compound & symmetry & case & method & remark & result & measured \\
\hline
Y3ZnN & Cmcm & (100) surface, 5.3 Å film & DFT-LDA & - & DOS within ~0.4 eV of E$_F$ 0.969 states/eV per atom & - \\
RbAcS2 & P63/mmc & - & DFT (r2SCAN) & without LO-TO splitting & top zone-centre optical mode 252 cm^-1 & - \\
Ti2Ir2In & P4/mbm & - & DFT (r2SCAN) & - & electronic density of states N(E$_F$) with SO coupling 0.68 per eV per atom & - \\
BiMgS$_2$Cl & C2/m, No. 12 & - & r2SCAN + SOC & - & magnitude of the valence-band spin splitting 0.00 meV; spin-splitting parameter α of the valence band 0.00 eV Å; conduction band spin-splitting energy 0.00 meV; k-linear conduction-band spin-splitting coefficient 0.00 eV Å & - \\
Ga$_4$PAsSb$_2$ & Amm2, No. 38 & neutral Ga$_{i}$ defect, 32-site supercell, all Δμ = 0 relative to the elemental phases & optPBE-vdW & doubtful: it includes the strain energy of another functional's geometry & formation enthalpy 1.99 eV & - \\
V$_4$WMo$_3$ (011) & Pmmm, No. 47 & outermost layer VMo, subsurface VMo and VW and, on the other side, outermost layer VMo, subsurface VW & DFT (r2SCAN) & - & mean E$_{surf}$ 3.25 J m⁻²; mean tensile surface stress τ (in-plane average) 2.7 N/m & - \\
Al2MoO6 & P42/mnm & Mg on Al's site & r2SCAN with HSE06 band edges & further charges may be stable & acceptor level (0/-1) above E$_v$ 0.46 eV; acceptor level (0/-1) below E$_c$ 1.75 eV & - \\
Sn$_5$W$_8$O$_{22}$ & P6$_3$/m, No. 176 & - & hybrid DFT (HSE06) & - & calculated direct gap E$_g$^dir 2.46 eV; density ρ 8.26 g cm⁻³; energy relative to the most stable decomposition products -12 meV/atom & - \\
In$_5$As$_3$SO$_2$ & Pmm2, No. 25 & +1.6% strain along the [100] axis, no transverse cell relaxation & DFT (PBEsol) & without LO-TO splitting & top zone-centre optical mode 495 cm^-1 & - \\
ε-FeSi & P213 & at 12 GPa & DFT (PBEsol) & without LO-TO splitting & top zone-centre optical mode 514 cm^-1 & FeSi (cubic B20, P213) at ambient pressure: highest zone-centre phonon = 454 cm⁻¹ (single crystal, 4 K, far-infrared reflectivity) \\
Sr$_{0.5}$Pb$_{0.5}$SnO$_3$/Ba$_{0.5}$Sr$_{0.5}$ZrO$_3$ heterojunction, pseudomorphic on Ba$_{0.5}$Sr$_{0.5}$ZrO$_3$(001) & - & - & a dielectric-dependent hybrid + SOC & this method failed a lab check: barrier for electrons & conduction band step from the first layer to the second layer 1.662 eV & - \\
Ba$_4$B$_2$ON$_4$ & Cmce, No. 64 & V$_{Ba}$ defect, Wyckoff site 8f, x = 0, y = 0.19, z = 0.31, optimal growth conditions for forming this defect & r2SCAN with HSE06 band edges & - & formation energy in the +4 charge state with the Fermi level at the valence band maximum 2.01 eV; formation energy in the +3 charge state with the Fermi level at the valence band maximum 2.38 eV; formation energy in the +1 charge state with the Fermi level at the valence band maximum 3.30 eV; formation energy in the -2 charge state with the Fermi level at the valence band maximum 6.22 eV & - \\
U$_2$Co$_3$Ge & P6$_3$/mmc, No. 194 & - & DFT (r2SCAN) & - & phonon cutoff frequency 322 cm^-1; average phonon wavenumber 162 cm^-1; Debye temperature Θ$_D$ based on the mean phonon frequency ⟨ω⟩ 311 K; maximum phonon gap width Δω$_{max}$ 0 cm^-1; vibrational zero-point energy 30.2 meV/atom; specific heat c$_v$ at 298 K 0.195 J/g·K & - \\
K4CaMn3F12 & Im-3m & - & r2SCAN+U & - & energy offset ΔE to the next same-spin valence band 0.00 eV & - \\
CaPtSi & P213 & - & DFT (r2SCAN) & - & electron-phonon resistivity at 300 K 27.0 μΩ-cm & - \\
BiTa$_7$O$_{19}$ & P$\bar{6}$c2, No. 188 & Ni$_{Ta}$ defect, 2c site (1/3, 2/3, 0) & r2SCAN with HSE06 band edges & further charges may be stable & triple acceptor level (-2/-3) above E$_v$ 1.51 eV; triple acceptor level (-2/-3) below E$_c$ 2.91 eV & - \\
CsRbSn$_2$Br$_6$ & R32, No. 155 & - & PET-OMAD-S (machine-learned potential) & doubtful: the cell and its end members may not have kept one structure & mixing energy relative to CsSnBr$_3$ and RbSnBr$_3$ in the R$\bar{3}$c structure 1.068 meV/atom & - \\
MgMoTeO$_6$ & P2$_1$2$_1$2, No. 18 & - & r2SCAN+rVV10 & - & phonon contribution to the Helmholtz free energy (T = 50 K) 70 meV/atom; phonon contribution to the Helmholtz free energy (T = 100 K) 68 meV/atom; phonon contribution to the Helmholtz free energy (T = 200 K) 59 meV/atom; phonon contribution to the Helmholtz free energy (T = 298 K) 42 meV/atom; phonon contribution to the Helmholtz free energy (T = 600 K) -46 meV/atom; phonon contribution to the Helmholtz free energy (T = 1000 K) -217 meV/atom & - \\
Cu$_2$PtSi & P2$_1$/m, No. 11 & - & DFT (r2SCAN) & - & ΔH$_f$ -0.29 eV atom⁻¹ & - \\
In$_7$As$_2$Sb$_5$ & R3m, No. 160 & - & DFT (r2SCAN) & - & frequency of the lowest Γ-point optical mode (negative values denote imaginary frequencies) 21.36 cm^-1 & - \\
trigonal YOF & - & Y 3d core level, reference: yttrium, in space group 194 & DFT (r2SCAN) & - & binding energy with respect to the top of the valence band 155.12 eV; core-level binding energy shift -0.68 eV; initial-state CLS -3.33 eV; core-hole screening contribution to the binding energy shift 2.65 eV & - \\
TiCoSi & P-62m & +1.2% uniaxial strain along [11-20] & DFT (PBEsol) & - & volume per atom 12.6 A^3/atom & - \\
HfMoGa & Imma, No. 74 & - & DFT (r2SCAN) & - & electronic density of states N(E$_F$) with SO coupling 0.61 per eV per atom & - \\
F8 Pb2 Ru1 & C2/m & - & DFT (r2SCAN) & - & size of the spin moment per ruthenium atom with spin-orbit interaction included 1.14 μB & - \\